{"compound": "As2TeSe2", "space_group": "R3m", "method": "DFT (r2SCAN)", "remark": "signs depend on the cell's orientation", "nonlinear optical coefficient d22 [pm/V]": 395, "nonlinear optical coefficient d33 [pm/V]": 282, "nonlinear optical coefficient d31 [pm/V]": 214}
{"compound": "In3GaSe3S", "space_group": "R3m, no. 160", "method": "r2SCAN+D3(BJ)", "a-axis lattice constant [Å]": 3.914, "cell length c [Å]": 49.72, "volumetric mass density [g/cm^3]": 5.159, "avg. NN distance r_NN [Å]": 2.569, "smallest first-neighbour distance of gallium [Å]": 2.510, "longest Ga–neighbour distance in the first coordination sphere [Å]": 2.613}
{"compound": "AgCuS6", "space_group": "C2/m", "method": "r2SCAN+rVV10", "single-crystal elastic constant C11 [GPa]": 37.5, "single-crystal elastic constant C12 [GPa]": 19.3, "single-crystal elastic constant C13 [GPa]": 13.2, "single-crystal elastic constant C22 [GPa]": 95.1, "single-crystal elastic constant C23 [GPa]": 0.4, "single-crystal elastic constant C33 [GPa]": 40.9}
{"compound": "TaNb2Ni2Al7", "space_group": "Cm, no. 8", "system": "(100) biaxial strain, ε = -1%", "method": "optB88-vdW", "density of states within about 0.4 eV of the Fermi energy [states/eV per atom]": 0.597}
{"compound": "BaAu2(SO4)4", "space_group": "C2/m, no. 12", "method": "DFT (r2SCAN)", "electronic part of the relative permittivity (ε_el)": 2.93, "ionic contribution to the dielectric constant": 2.58, "refr. index": 1.71, "optical birefringence": 0.437, "electronic zero-frequency reflectivity R(0)": 0.069, "α_e [Å³ per formula unit]": 35.5}
{"compound": "europium sulfide", "space_group": "Pm-3m, no. 221", "method": "DFT (r2SCAN)", "total solar absorptance of an opaque surface [%]": 78, "visible light transmittance of a 10 nm film [%]": 83, "mean ε2 over 800–2500 nm (interband only, no Drude term)": 7.1}
{"compound": "YScPdCu", "space_group": "F-43m, no. 216", "method": "DFT (r2SCAN)", "color coordinate L*": 76, "a* (CIELAB colour)": -1, "colour coordinate b*": 26, "C* value in CIELAB color space": 26}
{"compound": "MgSnN2", "space_group": "I-42d", "system": "Al on Sn's site, in equilibrium with the phases into which the crystal would decompose", "method": "r2SCAN with HSE06 band edges", "remark": "further charges may be stable", "formation energy (charge +1, Fermi level at VBM) [eV]": 3.02, "formation energy (charge 0, Fermi level at VBM) [eV]": 2.05, "formation energy (charge -1, Fermi level at VBM) [eV]": 2.76}
{"compound": "tetragonal perovskite lead titanate", "method": "DFT (r2SCAN)", "powder d_eff [pm/V]": 18.4, "maximum SHG coefficient d for parallel pump and harmonic polarizations [pm/V]": 21.6, "Miller's delta [pm/V]": 0.153}
{"compound": "Pt2CuZn", "space_group": "Fm-3m, no. 225", "method": "DFT (r2SCAN)", "ω_p [eV]": 5.97, "Fermi velocity v_F (rms) [×10⁵ m/s]": 10.9, "λ × ρ_0 [×10⁻¹⁶ Ω m²]": 15.0}
{"compound": "HI2O5F", "space_group": "P1, no. 1", "method": "r2SCAN+rVV10", "calculated energy gap [eV]": 3.58}
{"compound": "CrPt2Ga", "space_group": "P4/mmm, no. 123", "method": "PET-OMat-S (machine-learned potential)", "isotropic shear modulus μ (Hill approximation) [GPa]": 72.33, "Hill-averaged Young's modulus [GPa]": 189.4, "Poisson's ratio from the Hill-averaged bulk and shear moduli": 0.309, "longitudinal sound velocity v_l (polycrystalline) [km/s]": 4.298, "v_t (polycrystal) [km/s]": 2.258, "elastic Debye temperature θ_D [K]": 305.0}
{"compound": "Ba5RhAg2", "space_group": "C2/c, no. 15", "method": "DFT (r2SCAN)", "atomic volume [Å³/atom]": 41.2}
{"compound": "K3BrF6", "space_group": "P2_1/c, no. 14", "method": "DFT (r2SCAN)", "effective mass of electrons along the crystallographic b axis [m_0]": 23, "electron effective mass along a direction 2° from [100] [m_0]": 25}
{"compound": "YRh2NiB", "space_group": "P2/m, no. 10", "system": "gallium dopant on a boron site, substituted fraction x = 1/6", "method": "DFT (r2SCAN)", "substitution energy E_sub [eV]": 1.88}
{"compound": "Sr2C3", "space_group": "Fdd2", "method": "DFT (r2SCAN)", "maximum Pockels coefficient r_max [pm/V]": 4.38, "maximum n³r [pm/V]": 52.8, "maximum electro-optic figure of merit n³r/ε (ε along the field) [pm/V]": 5.00}
{"compound": "SrLa2Mn2O7", "space_group": "I4/mmm, no. 139", "method": "r2SCAN+U", "atomic volume [Å³/atom]": 13.0}
{"compound": "Ca2AcRuO6", "space_group": "Pc", "method": "DFT (r2SCAN)", "unsigned on-site spin magnetic moment (Ru, w/ SOC) [μB]": 1.59}
{"compound": "ordered Cd0.5Zn0.5O", "space_group": "P-4m2, no. 115", "method": "DFT (r2SCAN)", "atomic volume [Å³/atom]": 13.9}
{"compound": "HoAu4", "space_group": "I4/m, no. 87", "lab value": "volume 18.48 Å³/atom (diffraction)", "method": "DFT (r2SCAN)", "atomic volume [Å³/atom]": 18.9}
{"compound": "KPbSnBr6", "space_group": "P-31c, no. 163", "system": "tin-119 Mössbauer spectra", "method": "r2SCAN+rVV10", "tin isomer shift referenced to SnO2 or CaSnO3 [mm/s]": 2.83, "quadrupole splitting ΔE_Q of Sn [mm/s]": 0.01, "EFG tensor eigenvalue V_zz for Sn [×10²¹ V/m²]": -0.148, "EFG asymmetry parameter η at the Sn site": 0.00}
{"compound": "SrSbSe2F", "space_group": "P4/nmm, no. 129", "system": "hole transport", "method": "r2SCAN + spin-orbit coupling", "remark": "The undoped crystal's own electrons and holes change the coefficient by 10 μV/K or more up to 10¹⁹ per cm³ at 300 K, up to 10¹⁹ at 600 K and up to 10²⁰ at 900 K, and the second set's often at heavier doping and lower temperature too. Those values, of which some even have their sign reversed, hang on the gap, and on giving electrons and holes the same relaxation time. r2SCAN usually makes a gap too narrow. HSE06 gives these bands a gap of 0.06 eV", "Seebeck coefficient (1e+18 cm⁻³ doping, 300 K) [μV/K]": 37, "Seebeck coefficient (1e+19 cm⁻³ doping, 300 K) [μV/K]": 96, "Seebeck coefficient (1e+20 cm⁻³ doping, 300 K) [μV/K]": 39}
{"compound": "Cu2ZnSiTe3S", "space_group": "Cm, no. 8", "method": "DFT (r2SCAN)", "distance to the convex hull [meV/atom]": 48, "E_coh [eV per atom]": 3.27, "volumetric mass density [g/cm^3]": 5.46, "formation enthalpy with spin-orbit coupling [eV per atom]": -0.300}
{"compound": "bismuth triiodide", "space_group": "P-31m, no. 162", "method": "r2SCAN+rVV10", "rms thermal displacement of I atoms parallel to c at 298 K [Å]": 0.181}